Li2O in Fm-3m, -2% biaxial strain in the (001) plane / rigid-ion Morse (force field) / volume per atom: 8 Å³/atom [experiment: unstrained Li2O (Fm-3m): volume = 8.18 Å³/atom (diffraction)]
SnKAs in No. 186 / r2SCAN / volume per atom: 32 Å³/atom [experiment: volume = 31.21 Å³/atom (diffraction)]
AuMgP in No. 62 / r2SCAN / volume per atom: 18 Å³/atom
AuYGe in No. 186 / r2SCAN / volume per atom: 21 Å³/atom [experiment: volume = 20.52 Å³/atom (diffraction)]
Mn$_3$LiP$_2$ in No. 115 / r2SCAN / volume per atom: 16 Å³/atom
AcSeI in No. 129 / vdW-DF-cx / volume per atom: 35 Å³/atom
AlB3N4 in P-43m / rev-vdW-DF2 / volume per atom: 7 Å³/atom
PdTl$_2$I$_4$ in No. 123 / r2SCAN+rVV10 / volume per atom: 40 Å³/atom
ThCaAs$_2$S$_2$ in No. 6 / PBE / volume per atom: 23 Å³/atom
Ga$_3$MnO$_6$ in No. 2 / PBE / volume per atom: 11 Å³/atom
Nb$_2$Si$_2$CN in No. 99 / RPBE / volume per atom: 12 Å³/atom
KSr2Cu2 in P-6m2 / r2SCAN / volume per atom: 39 Å³/atom
FeLiF$_3$ in No. 2 / PBE / volume per atom: 11 Å³/atom
Ga$_2$ZnPtLi$_2$ in No. 164 / r2SCAN / volume per atom: 14 Å³/atom
B1 lithium chloride, pressure: 7.5 GPa / PBE / volume per atom: 14 Å³/atom [experiment: LiCl (Fm-3m) at ambient pressure: volume = 17.00 Å³/atom (diffraction)]
β-Ir$_2$PrSi$_2$ / r2SCAN / volume per atom: 17 Å³/atom
HfSiC$_2$ in No. 156 / revPBE / volume per atom: 14 Å³/atom
LiCu3Zn2 in P-3m1 / r2SCAN / volume per atom: 12 Å³/atom
sphalerite-type cadmium selenide / PBE / volume per atom: 30 Å³/atom [experiment: CdSe (P63mc): volume = 28.05 Å³/atom (diffraction)]
Pt$_2$BaRa in No. 187 / r2SCAN / volume per atom: 31 Å³/atom
scandium(III) sulfide in No. 12, [010] axis strained uniaxially by -1% / PBE / volume per atom: 21 Å³/atom
manganese bismuth in No. 194, ε$_{biax}$ = -1.2% in the (0001) plane / AM05 / volume per atom: 22 Å³/atom [experiment: unstrained MnBi (P63/mmc): volume = 24.50 Å³/atom (diffraction)]
Au$_2$Ca$_2$Ba$_3$Te$_2$ in No. 166 / r2SCAN+rVV10 / volume per atom: 38 Å³/atom
HgMg$_2$Te$_3$ in No. 119 / r2SCAN+rVV10 / volume per atom: 34 Å³/atom